In the lab, unstrained LaIrSi3 (I4mm) shows a volume of 18.04 Å³/atom (diffraction). LaIrSi3 (I4mm) (+1% biaxial strain in the (001) plane) was studied in DFT-PBEsol, where its cell volume per atom equals 18.0 Å^3/atom. Within DFT (LDA), ScSe (scandium monoselenide) (Fm-3m) (on the lattice of LaSe) is found to have a near-Fermi-level density of states (DOS, window half-width ≈ 0.2 eV) of 1.040 states/eV per atom, a Fermi-surface average of vF of 4.199 10⁵ m/s, an intraband plasma frequency ωp (isotropic average) of 4.449 eV and a direction-averaged ρλ of 11.51 10⁻¹⁶ Ω m².